Simulation summary

When c-boron nitride (under 6 GPa pressure) is calculated with GW (G₀W₀@PBE), the calculated direct band gap is 11.13 eV. In the lab, BN (hexagonal (layered), P63/mmc) shows a smallest direct gap of 6.42 eV (film, 300 K, photocurrent excitation spectroscopy).